Simulation summary

Task: estimate the SevenNet-l3i5 (machine-learned potential) result for Mg2LaTaO6 [#148].
Answer: bulk modulus 140 GPa

Q: What does r2SCAN give for TaIr3 [#59]?
A: The bulk modulus is 345 GPa.

Q: What does r2SCAN give for Sc2Ti2O5Se2 [I4/mmm]?
A: The bulk modulus is 46 GPa.

Task: estimate the r2SCAN result for MnCo2Ga3Ge2 [#166].
Answer: bulk modulus 104 GPa

Task: estimate the r2SCAN result for KBiSTe [R3m].
Answer: bulk modulus 34 GPa

Q: What does r2SCAN give for SrPdCr2O8 [#147]?
A: The bulk modulus is 19 GPa.

Q: What does LDA give for TaBrCl [P3m1]?
A: The bulk modulus is 54 GPa.

Task: estimate the r2SCAN result for ordered Fe3Al0.5Ga0.5Si2 [#191].
Answer: bulk modulus 150 GPa

Q: What does r2SCAN+U give for KRu3Mo2O14 [R-3m]?
A: The bulk modulus is 42 GPa.

Q: What does r2SCAN give for SrPdAgZn [#160]?
A: The bulk modulus is 53 GPa.

Q: What does r2SCAN give for Zr4CoNi3 [#25]?
A: The bulk modulus is 143 GPa.

Q: What does r2SCAN give for CaY2AlO [#123]?
A: The bulk modulus is 78 GPa.

Task: estimate the r2SCAN+U result for AgCrF6 [#2].
Answer: bulk modulus 31 GPa

Task: estimate the r2SCAN result for Sr2Pd2Cu [#71].
Answer: bulk modulus 60 GPa

Q: What does r2SCAN give for LaMgAg2In2 [P-3m1]?
A: The bulk modulus is 64 GPa.

Q: What does r2SCAN give for Sc2PdIn [#123]?
A: The bulk modulus is 90 GPa.

Task: estimate the r2SCAN result for Zr4ZnSn [P4/mcc].
Answer: bulk modulus 107 GPa

Q: What does PET-OMat-S (machine-learned potential) give for SmAgO3 [#221]?
A: The bulk modulus is 152 GPa.

Q: What does r2SCAN give for V2WMo2 [C2/m]?
A: The bulk modulus is 251 GPa.

Q: What does r2SCAN+rVV10 give for TlBSe3 [Cc]?
A: The bulk modulus is 27 GPa.

Q: What does r2SCAN give for silver bismuth tungstate (AgBiW2O8) [#82]?
A: The bulk modulus is 90 GPa.

Task: estimate the r2SCAN+U+rVV10 result for Ge2Te3 [#12].
Answer: bulk modulus 12 GPa

Task: estimate the r2SCAN result for BaMg2AsN [#63].
Answer: bulk modulus 60 GPa

Task: estimate the r2SCAN result for Li6MgPb2 [P-3m1].
Answer: bulk modulus 28 GPa

Task: estimate the r2SCAN result for CA2 (CaAl4O7) [#15].
Answer: bulk modulus 124 GPa
In the lab, it shows a bulk modulus of 123 GPa (single crystal, high-pressure synchrotron single-crystal X-ray diffraction).

Task: estimate the r2SCAN+U result for CaCu3SnTc3O12 [#148].
Answer: bulk modulus 222 GPa

Q: What does r2SCAN+rVV10 give for Bi3AsTe2 [C2/c]?
A: The bulk modulus is 50 GPa.

Task: estimate the r2SCAN result for Sr4Zr3O10 [Pbca].
Answer: bulk modulus 144 GPa

Task: estimate the r2SCAN result for MgPd2Ga [#225].
Answer: bulk modulus 137 GPa

Task: estimate the r2SCAN result for V2CrRu [#123].
Answer: bulk modulus 169 GPa

Q: What does PBEsol give for MgZn2Te3O12 [#83]?
A: The bulk modulus is 77 GPa.

Task: estimate the r2SCAN result for LaNiIr2Al4 [#166].
Answer: bulk modulus 120 GPa